Simulation summary

r2SCAN+D3 predicts that monoclinic NaNiO2 has a μ_spin(Ni) of 0.83 μ_B. Experiment gives it an ordered moment of 1 μB (monoclinic Jahn-Teller distorted layered structure, powder, for Ni, neutron diffraction).
optB86b-vdW predicts that gaspéite (NiCO3) has a μ_spin(Ni) of 1.53 μ_B. Experimentally, it has an ordered moment of 1.9 μB (for Ni, at 4.5 K, by neutron diffraction, on a powder).